1. Th2HgTe in Fm-3m: r²SCAN+rVV10 volume 28.0 Å³ per atom
2. WRe2Ni2Os in P2_1/m: r2SCAN volume 13.5 Å³ per atom
3. B1 BaS: PBEsol volume 31.7 Å³ per atom [lab value: volume 32.58 Å³/atom (diffraction)]
4. KZn4P3 in R-3m: r2SCAN volume 19.9 Å³ per atom [lab value: volume 20.19 Å³/atom (200 K, diffraction)]
5. TiNbMoAl5 in P4/mmm: revTPSS volume 15.7 Å³ per atom
6. (H3O)NO3 in R3: r²SCAN+D4 volume 9.1 Å³ per atom [lab value: (H3O)NO3 (Pna21): volume 9.20 Å³/atom (diffraction)]
7. Sc3CuC in R-3c: r²SCAN+rVV10 volume 17.3 Å³ per atom
8. Li2CuAs in P6_3/mmc: r2SCAN volume 14.8 Å³ per atom
9. CsLuO2 in P2_1/m: r2SCAN volume 20.6 Å³ per atom
10. Rb2Fe3O2(BO3)2 in C2: r2SCAN volume 14.0 Å³ per atom
11. IrPtAl2 in P4/mmm: PBEsol volume 13.9 Å³ per atom
12. La2GeBr2 in R-3m: r²SCAN+rVV10 volume 33.4 Å³ per atom
13. ZnZr2N3 in R3m: r²SCAN+rVV10 volume 12.2 Å³ per atom
14. Cu3VO5Cl in Cm: r2SCAN volume 14.6 Å³ per atom
15. ordered Hf0.25Ti0.75N in C2/m, -2.4% equibiaxial strain in (100): PBEsol volume 9.6 Å³ per atom
16. MnP2 in C2/m: r2SCAN volume 12.5 Å³ per atom
17. ceria (CeO2), P = 6 GPa: SevenNet-l3i5 (machine-learned potential) volume 13.2 Å³ per atom [lab value: CeO2 (Fm-3m) at ambient pressure: volume 13.18 Å³/atom (298 K, diffraction)]
18. Ga2AlSb3 in I-4m2: PBEsol volume 28.8 Å³ per atom
19. FeCoB4 in P2_1/m: PBE volume 7.2 Å³ per atom
20. antifluorite Mg2Sn: HSE06 volume 25.7 Å³ per atom [lab value: volume 25.80 Å³/atom (diffraction)]
21. hexagonal Na3Sb in P6_3/mmc: PBEsol volume 28.8 Å³ per atom [lab value: volume 29.48 Å³/atom (diffraction)]
22. CsKTeS2 in Cmc2_1: r²SCAN+rVV10 volume 32.3 Å³ per atom
23. Na2CO2I2 in C2/m: PBE volume 35.5 Å³ per atom
24. KB3O5 in C2: r²SCAN+rVV10 volume 11.3 Å³ per atom
25. AgBiTe2 in R-3m: r²SCAN+rVV10 volume 29.0 Å³ per atom [lab value: AgBiTe2 (P-3m1): volume 29.89 Å³/atom (diffraction)]
26. LiNi2Si in Fm-3m: LDA volume 10.0 Å³ per atom
27. LaCuSn in P6_3/mmc: r2SCAN volume 25.1 Å³ per atom
28. TiSiC2 in R3m: MACE-MPA-0 (machine-learned potential) volume 11.8 Å³ per atom
29. Li3Tc2O8 in R-3m: PBE volume 12.4 Å³ per atom
30. VWC2 in P6_3/mmc: r2SCAN volume 9.7 Å³ per atom
31. KSn2Cl5 in I4/mcm: HSE06+D3 volume 26.4 Å³ per atom
32. CdCl2-type CdBr2 in R-3m: PET-OMAD-S+D3(BJ) (machine-learned potential) volume 26.8 Å³ per atom